First-principles data

DFT (r2SCAN) run on RbFeScS₃ (Cmcm) finished: calculated min. direct gap = 0.07 eV
hybrid DFT (HSE06) run on MoO₃ (Pmc2₁) finished: calculated min. direct gap = 3.09 eV, calculated band gap with SOC = 3.09 eV [lab value: MoO3 (orthorhombic alpha-MoO3, Pnma): smallest direct gap = 3.2 eV (nanostructure, diffuse reflectance spectroscopy); MoO3 (orthorhombic layer structure, Pbnm, Pnma): band gap = 3.05 eV (298 K)]
hybrid DFT (HSE06) run on La₃AuO₆ (P2/m) finished: calculated min. direct gap = 3.38 eV, calculated band gap with SOC = 3.39 eV, calculated smallest direct gap including spin–orbit coupling (SOC) = 3.41 eV
hybrid DFT (HSE06) run on RbSrAsCl6 (P312) finished: calculated min. direct gap = 4.56 eV, calculated band gap with SOC = 4.39 eV
r2SCAN+rVV10 run on CuClF (Pmmn) finished: calculated min. direct gap = 1.26 eV
hybrid DFT (HSE06) run on ordered Ga₀.₂Al₀.₈As (P2₁) finished: calculated min. direct gap = 2.24 eV, calculated band gap with SOC = 2.06 eV, ρ_calc = 4.00 g/cm³, decomposition energy ΔE_d (compound minus competing phases) = 9 meV/atom
hybrid DFT (HSE06) run on Sr₃Bi₂O (Pbam) finished: calculated min. direct gap = 0.33 eV, calculated band gap with SOC = 0.08 eV, calculated smallest direct gap including spin–orbit coupling (SOC) = 0.29 eV
hybrid DFT (HSE06) run on Ba2CaSnTe4 (P2/m) finished: calculated min. direct gap = 2.35 eV, calculated band gap with SOC = 1.96 eV, calculated smallest direct gap including spin–orbit coupling (SOC) = 2.21 eV
hybrid DFT (HSE06) run on La₃BiTe₃ (R-3) finished: calculated min. direct gap = 0.91 eV, calculated band gap with SOC = 0.49 eV, calculated smallest direct gap including spin–orbit coupling (SOC) = 0.50 eV
DFT (r2SCAN) run on Cs2RbBiF6 (Fm-3m) finished: calculated min. direct gap = 5.44 eV, calculated band gap with SOC = 4.47 eV
hybrid DFT (HSE06) run on Sr2GaSbO6 (I4/m) finished: calculated min. direct gap = 3.24 eV, calculated band gap with SOC = 3.23 eV [lab value: band gap = 3.52 eV (powder, 295 K, diffuse reflectance)]
hybrid DFT (HSE06) run on Ni₃GeO₈ (R-3m) finished: calculated min. direct gap = 2.91 eV